First-principles data

Measurements on unstrained Nb3Si (Pm-3m) find a volume of 18.79 Å³/atom (diffraction). Within r2SCAN, Cr3Si-type Nb3Si (+1% uniaxial strain along [110]) is found to have a V/N of 16.6 Å^3/atom. Within r2SCAN, VW6Mo [P4/mmm] is found to have a V/N of 15.5 Å^3/atom. CdI2-type CoI2 was studied in PBE+D3, where its V/N equals 26.4 Å^3/atom. Within r²SCAN+U, BiMnO(AsO4) [P-1] is found to have a V/N of 13.9 Å^3/atom. monoclinic Ni8As2P [C2/m, no. 12] (+0.8% biaxial strain in the (001) plane) was studied in r2SCAN, where its V/N equals 11.4 Å^3/atom. Within r²SCAN+rVV10, Ta2NbTe2Se4 [P3m1] is found to have a V/N of 24.7 Å^3/atom. NaLi11CuAu5Sn6 [P3m1] was studied in r²SCAN+rVV10, where its V/N equals 16.9 Å^3/atom. tetragonal Hf2Ni2AlSb [I-42d, no. 122] was studied in r2SCAN, where its V/N equals 17.9 Å^3/atom. Within r2SCAN, tetragonal Pd7AgSe2 [I4/mmm, no. 139] is found to have a V/N of 16.7 Å^3/atom. rhombohedral Na2NiTeO6 [R-3, no. 148] was studied in r²SCAN+rVV10, where its V/N equals 11.5 Å^3/atom. Within N12, monoclinic Sc2InGaN4 [P2/m, no. 10] is found to have a V/N of 10.9 Å^3/atom. Within r2SCAN, Be2(BO3)Cl [R-3c] is found to have a V/N of 12.6 Å^3/atom. Within LDA, Au2AgSn [P4/mmm] is found to have a V/N of 18.2 Å^3/atom. Within r2SCAN, tetragonal Sc2WNi9 [P4/mmm, no. 123] is found to have a V/N of 12.1 Å^3/atom. Within r2SCAN, BaCd2Si3O9 [P-1] is found to have a V/N of 13.0 Å^3/atom. Within r2SCAN, Cu2NbVO6 [R3] is found to have a V/N of 10.6 Å^3/atom.